compound  symmetry  theory  remark  site magnetic moment (max.) [μB]  spontaneous magnetization [T]  energy of the lowest non-ferromagnetic order relative to the ferromagnetic state [meV per magnetic atom]  experiment
alpha-nickel molybdate  C2/m  r2SCAN+U  the magnetic order is undecided  1.69  0.00  0.0  ordered moment 1.62 μB (for Ni, 1.5 K, neutron powder diffraction)